First-principles data

cubic Cs2CdNiF6 in Fm-3m, no. 225, neutral F vacancy (V(F)), 30-atom cell by DFT-PBEsol (remark: not the ground state) => M_tot per cell 5 μ_B, highest spin magnetic moment among all atomic sites 1.636 μ_B
cubic Ba4Pa3VO12 in Im-3m, no. 229 by DFT-r2SCAN => avg. Bader vol. (Ba) 24.7 Å^3, avg. Bader vol. (Pa) 15.4 Å^3, avg. Bader vol. (V) 10.6 Å^3, avg. Bader vol. (O) 14.9 Å^3
rhombohedral MgGeTe2 in R-3m, no. 166 by r2SCAN+rVV10 => valence-band separation E_v1 − E_v2 0.87 eV
Pd7Se4 (100) on top of TiS3 (101), fit 2 by r2SCAN+rVV10 => shortest interatomic distance across the interface 2.33 Å
HgZn3S4 in P-43m, at 300 K by DFT-r2SCAN => median mean free path of heat-carrying phonons 18 nm, median group velocity of heat-carrying phonons 1.8 km/s, median τ of heat-carrying phonons 11 ps
monoclinic Ag2Pb2US6 in C2/m, no. 12 by r2SCAN+rVV10 => energy above hull (E_hull) 37 meV per atom, atomisation energy per atom 4.11 eV atom⁻¹, ρ 6.36 g/cm³, formation enthalpy with spin-orbit coupling -0.716 eV atom⁻¹
rhombohedral Na2Li2Zn15(21-31) slab in R-3m, no. 166 by DFT-r2SCAN => surface formation energy 0.9 J/m²
orthorhombic ordered LaSe0.75S0.25(110) slab in Cmmm, no. 65, terminated by half a plane of Se over 2 La by r2SCAN+rVV10 => outward relaxation of surface Se atoms relative to the slab center -0.11 Å
monoclinic K2RuBr6 in C2/m, no. 12 by r2SCAN+rVV10 => avg. Bader vol. (K) 21.9 Å^3, avg. Bader vol. (Ru) 13.9 Å^3, avg. Bader vol. (Br) 34.5 Å^3
K2HfCl2I4 in C2/m by DFT-r2SCAN (remark: without LO-TO splitting) => ω_max(Γ) 295 cm⁻¹
β-Si3N4 in P63/m, +3.38% shear strain between [0001] and [11-20] by DFT-PBEsol (remark: without LO-TO splitting) => ω_max(Γ) 1040 cm⁻¹ [expt.: unstrained Si3N4 (P63/m): highest zone-centre phonon = 1047 cm⁻¹ (Raman)]
Sr5Se4S in I4/mmm by r2SCAN+rVV10 => rms displacement of Sr along c at 298 K 0.095 Å, root-mean-square displacement of strontium perpendicular to the c axis at 298 K 0.095 Å, rms displacement of Se along c at 298 K 0.094 Å, root-mean-square displacement of selenium perpendicular to the c axis at 298 K 0.093 Å, rms displacement of S along c at 298 K 0.093 Å, root-mean-square displacement of sulfur perpendicular to the c axis at 298 K 0.101 Å
trigonal SrCaCu2As2 in P-3m1, no. 164 by PET-OMat-S (machine-learned potential) => elastic constant C44 35.29 GPa, Poisson's ratio (Hill) 0.219, polycrystalline P-wave velocity 4.742 km/s, polycrystalline transverse sound velocity 2.843 km/s, Debye characteristic temperature from elastic data 337.3 K
monoclinic LiBa4Mo2N7 in P2/c, no. 13 by DFT-r2SCAN => shear modulus of elasticity 32 GPa, Young's modulus E 83 GPa
tetragonal Rb3AuI2 in I4/mmm, no. 139 by DFT-PBEsol => bulk modulus B 11 GPa
MgSeF in C2/m by SevenNet-0 (machine-learned potential) => lowest Γ-point phonon frequency excluding acoustic modes (imaginary reported as negative) 22.02 cm⁻¹
orthorhombic ZrGeTeSe3 in Cmc2_1, no. 36 by r2SCAN+rVV10 => dE_g/dP -81.9 meV/GPa, calculated bandgap volume deformation potential α_V 2.04 eV, calculated direct-gap volume deformation potential a_V 2.47 eV, incompressibility K 24.9 GPa
Ba3AgBi6Se13 in P21/m by r2SCAN+rVV10 => atomic volume 29 Å^3/atom
hexagonal yttrium indium oxide in P6_3cm, no. 185, self-localized electron by DFT-r2SCAN (remark: no self-trapped carrier was found) => E_ST 0.00 eV
tetragonal ZrPd2Bi in P4/mmm, no. 123 by DFT-r2SCAN => avg. Im ε_inter for λ from 800 to 2500 nm 22
TiNiRhSn in I-4m2 by DFT-r2SCAN => ΔH_f -0.6 eV atom⁻¹
orthorhombic Mo2CoRh in Pmmm, no. 47 by DFT-r2SCAN => NN Mo–Mo separation 2.58 Å, Mo–Co nearest-neighbor distance 2.66 Å, Co–Rh nearest-neighbor distance 2.69 Å
monoclinic Cu2HgSiTe3Se in Cm, no. 8, Cu vacancy (V(Cu)) by DFT-HSE06 => acceptor ionization energy (0/−1) 0.02 eV, transition level ε(0/−1) measured down from the CBM 0.68 eV
rhombohedral LaPdCuZn in R3m, no. 160, -1.2% biaxial strain in the (11-20) plane by PET-OMat-S (machine-learned potential) => lowest Γ-point phonon frequency excluding acoustic modes (imaginary reported as negative) 85.57 cm⁻¹